Simulation summary

Task: estimate the HSE06 hybrid DFT result for tetragonal BaMgRu₂Ge₂ (P4mm).
Answer: calculated Eg 0.00 eV

Task: estimate the r2SCAN+rVV10 result for monoclinic PmYCl₃ (C2/m) (remark: 4f levels left out).
Answer: distance to the convex hull 2 meV/atom and crystal density 4.24 g/cm^3

Task: estimate the r2SCAN meta-GGA result for orthorhombic Sc₂SnSe (Pmmn).
Answer: Se 4p orbital occupancy per atom 4.8 and occupied Se 4p band center relative to the Fermi level -4.72 eV

Task: estimate the r2SCAN+rVV10 result for orthorhombic Ba₄Rh (Cmmm).
Answer: average Bader charge of Ba 0.54 e and average Bader charge of Rh -1.91 e

Q: What does r2SCAN meta-GGA give for tetragonal TiHf₂Ga (P4/mmm) (constrained to the TiNb₂Ga lattice)?
A: The average nearest-neighbor distance ⟨dNN⟩ is 2.749 Å and the ⟨d⟩ from the Hf site to its 12 NNs is 2.883 Å.

Q: What does r2SCAN+U give for orthorhombic manganese selenite (Pnma)?
A: The average volume per atom is 12.4 Å³/atom.
Experimentally, MnSeO3 (Pnma) has a volume of 12.33 Å³/atom (diffraction).

Q: What does r2SCAN meta-GGA give for trigonal LiBaRh₂As₂ (P3̄m1)?
A: The magnitude of e²qQ/h at the As site is 36.3 MHz and the highest ν_NQR(As) is 18.1 MHz.

Q: What does r2SCAN meta-GGA give for orthorhombic Nb₂B₃ (Cmcm)?
A: The superconducting energy gap is 0.12 meV, the London penetration depth λL is 41 nm, the coherence length in the superconducting state is 830 nm, the electronic specific heat coefficient γ including electron-phonon enhancement is 4.5 mJ/(K² mol of formula units), the density of states at the Fermi level for both spins is 0.27 per eV per atom and the ħω_p is 5.7 eV.

Task: estimate the r2SCAN meta-GGA result for orthorhombic Sc₃Mg₄Al (Immm).
Answer: maximum ρλ over the transport axes 23.4 ×10⁻¹⁶ Ω m²

Q: What does r2SCAN+rVV10 give for monoclinic Rb₃NaTl₂Cl₆ (C2/m)?
A: The electron effective mass for density of states calculations is 0.65 m_e, the conduction band effective density of states Nc at room temperature is 1.3e+19 per cm³, the energy separation to the next conduction band is 1.21 eV, the mh is 4.7 m_e, the mdh* is 7.0 m_e and the effective density of states in the valence band at room temperature is 4.7e+20 per cm³.

Q: What does HSE06 hybrid DFT give for monoclinic TlThF₅ (P2₁/c)?
A: The calculated Eg is 5.88 eV.

Q: What does HSE06 hybrid DFT give for monoclinic SmPN₃ (C2/c) (remark: 4f levels left out)?
A: The calculated Eg is 2.14 eV.

Q: What does r2SCAN meta-GGA give for orthorhombic Ti₂Ni₃Pd₃ (Pmmm)?
A: The minimum titanium–nickel bond distance d_min is 2.60 Å, the minimum nickel–palladium bond distance d_min is 2.61 Å and the NN Pd–Pd separation is 2.66 Å.

Q: What does r2SCAN with HSE06 band edges give for interstitial Cd in CdBeSe2 (Pna21)?
A: The ZPL for capture of a valence-band hole (initial charge state +1) is 1.84 eV, the relaxation energy E_rel (hole capture, initial charge +1) is 0.37 eV, the average phonon energy ⟨ħω⟩ for hole trapping at a defect of charge +1 is 32 meV, the lower bound on the Huang–Rhys factor S for hole capture in charge state +1 is 11.7, the classical energy barrier for hole capture by multiphonon emission at charge +1 is 1.44 eV and the peak emission energy Eem for hole capture at charge +1 (if radiative) is 1.46 eV.

Task: estimate the DFT-LDA result for rutile SnO2 (P42/mnm) (+1% biaxial strain in the (100) plane) (remark: without LO-TO splitting).
Answer: top zone-centre optical mode 739 1/cm
Experiment gives unstrained SnO2 (rutile, P42/mnm) a highest zone-centre phonon of 776 cm⁻¹ (B2g Raman).

Q: What does r2SCAN meta-GGA give for Ir-193 Moessbauer spectrometry of triclinic Sr₂ZnIrO₆ (P1̄)?
A: The isomer shift (IS) at the Ir site relative to Ir metal is 0.85 mm/s.

Q: What does r2SCAN meta-GGA give for FeCo4Ni7 (P-1)?
A: The volume scaling exponent of the magnetic moment is 0.49 and the bulk modulus is 215 GPa.

Q: What does rVV10 give for trigonal Ti₂Mo₂SSe₇ (P3m1)?
A: The average DOS within approximately ±0.4 eV of the Fermi level is 0.326 states/eV per atom, the isotropic shear modulus μ (Hill approximation) is 22.12 GPa, the E_VRH is 57.15 GPa, the elastic constant C11 is 137.4 GPa, the elastic constant C12 is 46.74 GPa and the elastic constant C13 is 13.46 GPa.

Task: estimate the r2SCAN meta-GGA result for orthorhombic Ho₂CrS₄ (Pca2₁).
Answer: total magnetic moment without the 4f contribution 0.00 μB per formula unit

Q: What does r2SCAN meta-GGA give for BaSrPdO4 (I4mm)?
A: The plasma frequency is 1.69 eV, the root-mean-square Fermi velocity is 2.31 ×10⁵ m/s, the ρ0λ product is 59.9 ×10⁻¹⁶ Ω m², the smallest principal plasma frequency is 0.20 eV, the highest plasma frequency ωp in any direction is 2.07 eV and the product of bulk resistivity and mean free path (ρ0λ) along the optimal axis is 40.7 ×10⁻¹⁶ Ω m².

Q: What does r2SCAN meta-GGA give for Lu2MnCo2 (Immm)?
A: The bulk modulus B is 92 GPa.

Q: What does HSE06 + spin-orbit coupling give for electrons as charge carriers in hexagonal WMoS₄ (P6̄m2)?
A: The maximum PF/τ at room temperature with a Seebeck coefficient of at least 100 μV/K in magnitude is 9.8 ×10¹⁰ W/(m K² s).

Task: estimate the HSE06 hybrid DFT result for tetragonal cesium hydrosulfide (I4/m).
Answer: calculated Eg 4.62 eV

Q: What does r2SCAN with HSE06's shift give for amorphous As₅Ge₂₆Se₂₅Te₄₄ (remark: a learned potential made the glass; this method failed a lab check: Tauc gap, between like materials)?
A: The calculated Tauc band gap is 0.819 eV.